DFT results

- Fe₃SnGe (space group R3m): MACE-MPA-0 (machine-learned potential) mean atomic volume 15.0 Å³/atom
- KHS (space group R3m): r²SCAN mean atomic volume 23.1 Å³/atom
- CdO (space group Fm-3m), at 4 GPa: PET-OMAD-S (machine-learned potential) mean atomic volume 12.6 Å³/atom [lab value: CdO (Fm-3m) at ambient pressure: volume 12.94 Å³/atom (diffraction)]
- CaPdTl (space group P-62m): r²SCAN mean atomic volume 23.1 Å³/atom
- K₄Li₃Be₃(BF₄)F₁₂ (space group R3c): GGA-PBEsol mean atomic volume 15.3 Å³/atom
- AlScIn₂N₄ (space group I-4m2): r²SCAN mean atomic volume 11.4 Å³/atom
- HfTi₂NbN₄ (space group P-6m2): PET-OMAD-S (machine-learned potential) mean atomic volume 10.1 Å³/atom
- face-centered cubic Ag, 20 GPa: r²SCAN mean atomic volume 15.1 Å³/atom [lab value: Ag (Fm-3m) at ambient pressure: volume 17.05 Å³/atom (293 K, diffraction)]
- B₂NP (space group Cm): GFN1-xTB (tight binding) mean atomic volume 9.8 Å³/atom
- SrZn (space group P63/mmc): r²SCAN mean atomic volume 31.5 Å³/atom
- Mg₂PdIn (space group P4/mmm): r2SCAN+rVV10 mean atomic volume 18.3 Å³/atom
- LaWN₃ (space group Pna2₁): r2SCAN+rVV10 mean atomic volume 12.8 Å³/atom
- LiScGeO₄ (space group Imma): GGA-PBE mean atomic volume 10.8 Å³/atom
- Cs₂PbGeI₆ (space group Fm-3m): r2SCAN+rVV10 mean atomic volume 44.8 Å³/atom
- antifluorite Na2S (space group Fm-3m): r²SCAN mean atomic volume 22.8 Å³/atom [lab value: volume 23.39 Å³/atom (diffraction)]
- CaPtIn₂ (space group Cmcm): r²SCAN mean atomic volume 22.7 Å³/atom
- Rb₂Co₂O₅ (space group C2/m): r2SCAN+rVV10 mean atomic volume 15.2 Å³/atom
- Li₂SiN₂ (space group I-42d): r2SCAN+rVV10 mean atomic volume 9.0 Å³/atom
- LiOCN (space group R3m): rev-vdW-DF2 mean atomic volume 10.8 Å³/atom
- GdYB8 (space group Cmmm): r²SCAN mean atomic volume 10.2 Å³/atom
- Sr₂Mg₃CdAs₄ (space group P3m1): r2SCAN+rVV10 mean atomic volume 24.9 Å³/atom
- K2PtBr4 (space group P4/mmm), -2% biaxial strain in the (001) plane: LAK mean atomic volume 32.7 Å³/atom
- CsCl-type YAu: r²SCAN mean atomic volume 23.1 Å³/atom [lab value: volume 22.54 Å³/atom (diffraction)]
- Cs₄Cu₂PdS₆ (space group C2/m): r2SCANh mean atomic volume 32.1 Å³/atom